{"compound": "K2NiF4-type strontium orthostannate", "space_group": "I4/mmm, #139", "system": "ε_biax = +1.2% in the (100) plane", "measured": "unstrained Sr2SnO4 (Cmce): optical gap = 4.6 eV (roughly, at an unstated temperature, by optical absorption)", "method": "HSE06@PBE", "calculated bandgap [eV]": 4.4}
{"compound": "Rb2Li2TiS4", "space_group": "C222, #21", "method": "DFT-HSE06", "calculated bandgap [eV]": 3.5}
{"compound": "NaHoS2", "space_group": "R-3m, #166", "method": "DFT-HSE06", "remark": "4f levels left out", "calculated bandgap [eV]": 3.1}
{"compound": "LiAu(OH)2", "space_group": "Ibam, #72", "method": "DFT-HSE06", "calculated bandgap [eV]": 1.9}
{"compound": "Ta2ZrC3", "space_group": "I4/mmm", "method": "rSCAN", "calculated bandgap [eV]": 0.0}
{"compound": "SiSeS", "space_group": "I212121", "method": "DD-r2SCANH with spin-orbit coupling", "calculated bandgap [eV]": 3.9}
{"compound": "ThAg2As2", "space_group": "P-3m1", "method": "DFT-HSE06", "calculated bandgap [eV]": 1.3}
{"compound": "ordered Hf0.5Zr0.5O2", "space_group": "P-4m2, #115", "system": "+1.5% [001]/[110] shear strain", "method": "HSE06@PBE", "calculated bandgap [eV]": 6.3}
{"compound": "ordered Ga0.5Al0.5", "space_group": "Cm, #8", "method": "DFT-PBEsol", "calculated bandgap [eV]": 0.0}
{"compound": "LiGeI3", "space_group": "R3c, #161", "method": "DFT-HSE06", "calculated bandgap [eV]": 1.9}
{"compound": "TlAgTe", "space_group": "Pnma", "method": "DFT-HSE06", "calculated bandgap [eV]": 1.1}
{"compound": "GaBPSb", "space_group": "P3m1, #156", "method": "PBE0@PBE", "calculated bandgap [eV]": 1.9}